With HSE06 hybrid DFT, we obtain for LaFe3(BO3)4 [R32] a computed bandgap energy of 3.70 eV.
With r2SCAN+U, we obtain for Rb2FePu3O12 [C2/m] a computed bandgap energy of 1.15 eV.
With r2SCAN meta-GGA, we obtain for Ba2YZrO6 [C2/m] (+2.25% isotropic strain within the (010) plane) a computed bandgap energy of 0.00 eV.
With HSE06+D3(BJ), we obtain for C5H6IN3O2 [P212121] a computed bandgap energy of 2.55 eV. Experimentally, it has an optical gap of 2.53 eV (UV-Vis transmission cutoff).
With HSE06 hybrid DFT, we obtain for SrMn2F6 [C2/m] a computed bandgap energy of 4.83 eV.
Calculations on ScAuPd4 [F-43m] (fixed ErAuPd4 cell) with r2SCAN meta-GGA yield a computed bandgap energy of 0.00 eV.
With HSE06 hybrid DFT, we obtain for SrRuPF [P4/nmm] a computed bandgap energy of 0.00 eV.
Calculations on VFeSb [F-43m] with GW (G0W0 from PBEsol) yield a computed bandgap energy of 0.50 eV.
With HSE06 hybrid DFT, we obtain for an ordered Cd0.8Zn0.2S0.8Te0.2(100) slab [I-4m2] (6.2 Å thick layer) a computed bandgap energy of 1.89 eV.
With optB88-vdW, we obtain for Cd2HfO4 [C2/m] (+2.25% isotropic strain within the (001) plane) a computed bandgap energy of 1.61 eV.
Calculations on LaAg3Ti4O12 [Im-3] with HSE06 hybrid DFT yield a computed bandgap energy of 0.00 eV.
Calculations on K2NiF4-type Ca2SiO4 (-1% isotropic strain within the (100) plane) with HSE06 hybrid DFT yield a computed bandgap energy of 6.17 eV.
With HSE06 hybrid DFT, we obtain for ZnAlAsSe [P-3m1] a computed bandgap energy of 0.20 eV.
With HSE06 hybrid DFT, we obtain for KBaAuS2 [P2/c] a computed bandgap energy of 3.18 eV.
Calculations on NbW3 [Immm] (under an applied pressure of 4 GPa) with HSE06 hybrid DFT yield a computed bandgap energy of 0.00 eV.
Calculations on Ti2ZrNi4Sb4 [I-42m] with HSE06 hybrid DFT yield a computed bandgap energy of 0.96 eV.
Calculations on CsLi2Bi [Pmmn] with HSE06 hybrid DFT yield a computed bandgap energy of 0.86 eV.
Calculations on InBiO3 [R-3] (under an applied pressure of 2 GPa) with r2SCAN meta-GGA yield a computed bandgap energy of 2.21 eV.
With HSE06 hybrid DFT, we obtain for CsSnS3 [P-1] a computed bandgap energy of 2.72 eV. Measurements on it find a band gap of 2.44 eV (triclinic).
Calculations on Al5B2P2As5 [R3m] (+3% (0001) biaxial strain, out-of-plane dimension fixed) with HSE06 hybrid DFT yield a computed bandgap energy of 0.97 eV.
Calculations on ordered In0.5Ga0.5As0.25P0.5Sb0.25 [P2] (+2% isotropic strain within the (100) plane) with r2SCAN meta-GGA (remark: doubtful: the gap is so narrow that the bands may be crossed or inverted) yield a computed bandgap energy of 0.10 eV.
Calculations on Cd2Si3Se6S2 [P2] with HSE06 hybrid DFT yield a computed bandgap energy of 3.03 eV.
With DFT-LDA, we obtain for LiO [P42/mnm] (under an applied pressure of 10 GPa) a computed bandgap energy of 3.27 eV. Measurements on LiO (P63/mmc) at ambient pressure find an optical gap of 3.0 eV (powder, 295 K, UV/Vis diffuse reflectance).
Calculations on ScAl2AsTe3 [P3m1] with HSE06 hybrid DFT yield a computed bandgap energy of 0.88 eV.
Calculations on cubic diamond (C) with DFT (PBEsol) yield a computed bandgap energy of 4.02 eV. Measurements on it find a band gap of 5.48 eV (diamond, 298 K).
With HSE06 hybrid DFT, we obtain for Sr3GeS4 [Pmn21] a computed bandgap energy of 2.77 eV.
With r2SCAN meta-GGA, we obtain for ordered Cs0.5Rb1.5PdH4 [P-4] (under an applied pressure of 2 GPa) a computed bandgap energy of 3.27 eV.
Calculations on WC-type NbN [P-6m2] (+1.5% shear strain between [11-20] and [1-100]) with HSE06 hybrid DFT yield a computed bandgap energy of 0.00 eV. Experiment gives unstrained NbN (δ, cubic, Fm-3m) a band gap of 0 eV (a metal, no gap).
Calculations on Cd5OS4 [I-4m2] with HSE06 hybrid DFT yield a computed bandgap energy of 1.74 eV.
Calculations on a random alloy of Sr2Co0.75Ca0.25WO6 [P-1] with HSE06 hybrid DFT yield a computed bandgap energy of 3.42 eV.
With HSE06 hybrid DFT, we obtain for In3GaAl6As6Sb4 [C2] (+2% uniaxial strain along [100]) a computed bandgap energy of 1.31 eV.
Calculations on Sc2CI2 [P-3m1] with HSE06+D3 yield a computed bandgap energy of 0.70 eV.